DFT results

We ran MACE-MPA-0 (a learned potential that was trained on PBE), at its own relaxed structure and not DFT's on lutetium monosilicide in Cmcm and found that its volume per atom is 20.5 Å³ per atom. We ran MACE-MPA-0 (machine-learned potential) on Cd2GeSe4 in I-42m and found that its volume per atom is 30.0 Å³ per atom. When hexagonal close-packed palladium is calculated with optB88-vdW, the volume per atom is 15.3 Å³ per atom. Measurements on Pd (Fm-3m) find a volume of 14.75 Å³/atom (diffraction). When LaCuZnGa2 in I-4m2 is calculated with vdW-DF3-opt1, the volume per atom is 18.4 Å³ per atom. We ran r2SCAN on Au3Cs2Tl in Pmma and found that its volume per atom is 31.7 Å³ per atom. We ran revTPSS on CaNiGe in P21/c and found that its volume per atom is 18.8 Å³ per atom. When InPd3Sn2 in P-6m2 (P = 4 GPa) is calculated with PBEsol, the volume per atom is 19.4 Å³ per atom. When RhW in Pmma is calculated with HISS, the volume per atom is 14.3 Å³ per atom. We ran r2SCAN on Zr7Co4As8 in F-43m and found that its volume per atom is 19.4 Å³ per atom. When Ag2F8GeHg in P2/m is calculated with r2SCAN, the volume per atom is 15.3 Å³ per atom. We ran r2SCAN+U+rVV10 on O2PbTi in C2/m and found that its volume per atom is 16.4 Å³ per atom. When Mn3Pd7 in C2/m (↑↓↑↓ spin stacking of (010) planes) is calculated with PBEsol, the volume per atom is 14.3 Å³ per atom.